Calculated properties

At the r²SCAN level, ZnS (P3m1) (-1% biaxial strain in the (10-10) plane) (remark: without LO-TO splitting) shows a highest zone-center phonon frequency of 347 cm⁻¹. Experimentally, unstrained ZnS (F-43m) has a highest zone-centre phonon of 278 cm⁻¹ (at 16 K, by Raman scattering).

According to r²SCAN, Fe<sub>7</sub>Ga (I4/mmm) (remark: without LO-TO splitting) has a highest zone-center phonon frequency of 300 cm⁻¹.